Calculated properties

| Crystal | Symmetry | Case | Functional | Remark | Result | measured |
|---|---|---|---|---|---|---|
| Ta₂V₃Si | R-3m, #166 | - | r²SCAN | - | unscreened Drude plasma energy 3.43 eV; minimum unscreened plasma energy over polarizations 3.37 eV; lowest plasmon frequency 20.81 eV; total solar absorptance of an opaque surface 39 %; daylight transmission at 10 nm thickness 15 %; hyperbolic bandwidth 0.00 eV | - |
| (0001)-oriented RuIrF₆ surface | R-3, #148 | terminated by half a plane of Ir, with 3 F beneath | r²SCAN | - | Ir surface-atom displacement along the outward normal, referenced to the slab center -0.80 Å | - |
| Ga₂UBr₆ | P2₁/c, #14 | - | r2SCAN+U | - | closest U–Br contact distance 2.77 Å; closest Ga–Br contact distance 2.98 Å | - |
| Zr₂Ga | P6₃/mmc, #194 | - | r²SCAN | - | calculated band-gap energy 0.00 eV | Zr2Ga (C16, I4/mcm): band gap 0 eV (a metal, no gap) |
| Nd₃WO₆(BO₃) | P6₃, #173 | - | HSE06 | - | high-frequency dielectric constant 3.93; index of refraction 1.98; birefringence 0.017; reflectance R (hν < E_g) 0.108; electronic polarisability 21.4 Å³ per formula unit | - |
| Mg4SnS6 | Cc | - | r²SCAN | - | average Bader volume per Mg atom 6.5 Å3; average Bader volume per Sn atom 17.6 Å3; average Bader volume per S atom 35.2 Å3 | - |
| Rb₄P₂₁I | Cmcm, #63 | - | r2SCAN+rVV10 shifted to the HSE06 gap | - | calculated excess of the optical onset over the energy gap 0.56 eV; direct absorption edge (α = 10 μm⁻¹) 3.29 eV; coefficient of direct absorption for 589 nm light 0.081 per μm; ideal solar cell efficiency for a 0.5 μm thick absorber with direct absorption only 12.0 % | - |
| CuInSiS₄ | I-4, #82 | - | r²SCAN | - | energy above the ground-state hull 0.0 meV atom⁻¹; atomisation energy per atom 3.95 eV per atom; theoretical density 3.64 g/cm^3 | - |
| orthorhombic perovskite YScO₃ | - | O vacancy diffusion, ion charge: -2, path: the easiest that leads in all three directions | r2SCAN on a learned potential's paths | - | E_m (3D) 0.61 eV | - |
| Tl₂Mn₂TiTe₆ | C2/m, #12 | - | r2SCAN+rVV10 | - | volume magnetization μ_0M 0.29 T; Fermi-level spin polarization 82 % | - |
| NiPd₂F₉ | P321, #150 | - | HSE06 | - | magnitude of the largest Ni magnetic moment within atomic spheres 1.76 μ_B; magnitude of the largest Pd magnetic moment within atomic spheres 0.33 μ_B | - |
| SnB₂TiS₆ | R-3, #148 | - | HSE06 | without LO-TO splitting | maximum zone-center phonon frequency (no LO-TO splitting) 832 cm^-1 | - |
| ordered Sn₀.₁₂₅Ge₀.₈₇₅ | P-43m, #215 | - | GW (G₀W₀@HSE06) | - | calculated band-gap energy 0.20 eV | Sn0.125Ge0.875 (alloy, Fd-3m): band gap 0.44 eV (film, 295 K, micro-photoluminescence peak of the direct band-edge emission) |
| trigonal lanthanum oxide (0001) covered by rhombohedral yttrium oxyfluoride (0001) | - | - | r2SCAN+rVV10 | - | work of interfacial separation 1.55 J m⁻²; minimum atom–atom distance between film and substrate 2.38 Å; interfacial dipole shift 1.32 eV | - |
| LaMn₂Ge₂N | Cmmm, #65 | biaxial ε_∥ = -1%, (001) plane | PBEsol+DMFT | - | long-time d-shell moment in the paramagnet (maximum over sites) 2.260 μ_B; maximum instantaneous local moment of a d shell 2.771 μ_B | - |
| SrCa₇Mg₅ | Imm2, #44 | - | r²SCAN | - | strontium electric field gradient (V_zz) -2.29 ×10²¹ V/m²; Sr quadrupolar asymmetry parameter η_Q 0.39; Sr NQCC (absolute value) 16.9 MHz; highest pure quadrupole resonance frequency of strontium 2.78 MHz | - |